r2SCAN with independent particles and HSE06's gap, where absorption reaches 1 per μm run on monoclinic HfO2 in P21/c, on the r2SCAN structure (remark: by direct transitions alone, 0.09 eV above the indirect gap) finished: calculated optical bandgap = 5.78 eV; vs expt.: band gap 5.8 eV (monoclinic)
G0W0 and the Bethe-Salpeter equation, for the lowest exciton, which may be dark or indirect run on Bi2ZnB2O7 in Pba2, with r2SCAN cell and atomic positions (remark: estimated for the indirect exciton, with the direct one at 4.16 eV) finished: calculated optical bandgap = 3.97 eV; vs expt.: Bi2ZnB2O7 (phase not stated): band gap 3.03 eV
r2SCAN+rVV10 with independent particles and HSE06's gap, where absorption reaches 1 per μm run on B1 BaS, r2SCAN+rVV10 optimized structure (remark: by direct transitions alone, 0.13 eV above the indirect gap) finished: calculated optical bandgap = 3.25 eV; vs expt.: band gap 3.81 eV (an indirect gap, at an unstated temperature)
G0W0 and the Wannier-Mott model, for the lowest exciton, which may be dark or indirect run on stibnite Sb2S3 in Pnma, on the r2SCAN+rVV10 structure (remark: estimated for the indirect exciton, with the direct one at 2.01 eV, and with the binding by the Wannier–Mott model) finished: calculated optical bandgap = 1.88 eV; vs expt.: band gap 1.7 eV (0 K)
r2SCAN with independent particles and HSE06's gap, where absorption reaches 1 per μm run on scheelite SrWO4 in I41/a, with r2SCAN cell and atomic positions finished: calculated optical bandgap = 6.23 eV